{"compound": "Bi12GeO20", "space_group": "I23", "system": "O-site N (NO), site 8c at 0.3 0.3 0.3", "method": "r²SCAN with HSE06 band edges", "remark": "further charges may be stable", "ZPL energy for electron capture by the 0 charge state [eV]": 2.57, "reorganisation energy λ for electron capture by a centre of charge 0 [eV]": 1.02, "average phonon energy ⟨ħω⟩ for electron trapping at a defect of charge 0 [meV]": 33, "S (Huang–Rhys, lower bound) for e⁻ capture at q = 0": 31.2, "classical nonradiative multiphonon (NMP) barrier for electron capture in charge state 0 [eV]": 0.58, "PL peak position for radiative electron capture by the 0 charge state [eV]": 1.54}
{"compound": "WSeS", "space_group": "P-3m1", "system": "Se on the W site (SeW), in the growth that favours it most", "method": "r²SCAN+rVV10 with HSE06 band edges", "E_form (E_F at midgap) [eV]": 3.75}
{"compound": "Ti2Ru3As2", "space_group": "R3m", "system": "holes", "method": "HSE06+SOC", "thermopower at 600 K for a doping level of 1e+18 cm⁻³ [μV K⁻¹]": 567, "thermopower at 600 K for a doping level of 1e+19 cm⁻³ [μV K⁻¹]": 373, "thermopower at 600 K for a doping level of 1e+20 cm⁻³ [μV K⁻¹]": 199, "thermopower at 600 K for a doping level of 1e+21 cm⁻³ [μV K⁻¹]": 72}
{"compound": "NaSrCrH6", "space_group": "F-43m", "method": "r²SCAN shifted to the HSE06 gap", "direct-transition absorption onset at α = 10 × 10⁴ cm⁻¹ [eV]": 5.95, "direct optical absorption coefficient α at λ = 589 nm [per μm]": 0.00, "ideal solar conversion efficiency of a 0.5 micron thick PV cell without phonon-assisted absorption [%]": 0.0}
{"compound": "Ag2CoScF7", "space_group": "Imma", "method": "r²SCAN+U", "n-type DOS effective mass [m_e]": 0.61, "effective conduction band density of states (300 K) [cm^-3]": 1.2e+19, "energy separation to the next conduction band of the same spin [eV]": 1.66, "hole effective mass [m_e]": 10, "m*_DOS,h [m_e]": 16, "hole effective density of states (Nv) at 300 K [cm^-3]": 1.6e+21}
{"compound": "Ca3Zn3Bi2SbH3", "space_group": "R3", "method": "r2SCAN", "mean atomic volume [Å^3/atom]": 20.3}
{"compound": "VO2F", "space_group": "Cc", "system": "at 300 K", "method": "r2SCAN", "lattice thermal conductivity κ_L of an individual 100 nm crystallite along the a axis [W/(m K)]": 3.5, "lattice contribution to the thermal conductivity along b within one grain of size 100 nm [W/(m K)]": 3.7, "lattice thermal conductivity along the c axis within a single 100 nm grain [W/(m K)]": 6.0}
{"compound": "CaFeSi2O6 hedenbergite", "method": "revPBE", "mean atomic volume [Å^3/atom]": 11.8, "experiment": "volume 11.27 Å³/atom (297 K, diffraction)"}
{"compound": "Sr2Ag3AlSn4", "space_group": "P-4m2", "system": "neutral Sn vacancy (site 3 of 3), 30-atom cell", "method": "PBEsol", "density of states within about 0.4 eV of the Fermi energy [states/eV per atom]": 0.294}
{"compound": "SrCaCrNbO6", "space_group": "Pc", "method": "r²SCAN+U", "formation enthalpy [eV per atom]": -3.12}
{"compound": "Ca5YAu6", "space_group": "Immm", "method": "r2SCAN", "formation enthalpy [eV per atom]": -0.84}
{"compound": "MgIn2Ga4", "space_group": "Cmmm", "method": "r2SCAN", "mean atomic volume [Å^3/atom]": 20.5}
{"compound": "MoCr2", "space_group": "P63/mmc", "system": "(10-10) face, 4.1 Å film", "method": "r2SCAN", "γ_surf [J m⁻²]": 3.25}
{"compound": "Cs2BaCd2S4", "space_group": "C2/m", "method": "r²SCAN+rVV10", "m_h* (∥ c) [m_e]": 1.2, "hole effective mass along b [m_e]": 1.5, "m_h* normal to the bc plane [m_e]": 22}
{"compound": "bct In(101) deposited on antifluorite K2Te(110), fit 2", "method": "r²SCAN+rVV10", "remark": "this method failed a lab check: work of separation", "work of separation per unit area [J m⁻²]": 0.460}
{"compound": "amorphous Zn46In26Si15Mg13 oxide", "method": "r²SCAN+rVV10", "remark": "a learned potential made the glass", "density d [g cm⁻³]": 5.18}